DFT results

Ag2In (space group Cmcm)
functional: hybrid DFT (HSE06)
calculated band gap: 0.0 eV

CoGe (cobalt monogermanide) (space group Pnma), -3% biaxial strain in the (010) plane, other dimensions held
functional: DFT (r2SCAN)
calculated band gap: 0.0 eV
expt.: unstrained CoGe (P213): band gap = 0 eV (metallic, no gap)

ScHfTaO6 (space group P42nm)
functional: hybrid DFT (HSE06)
calculated band gap: 5.1 eV

C15H11NO3 (space group P-1)
functional: hybrid DFT (HSE06)
calculated band gap: 3.6 eV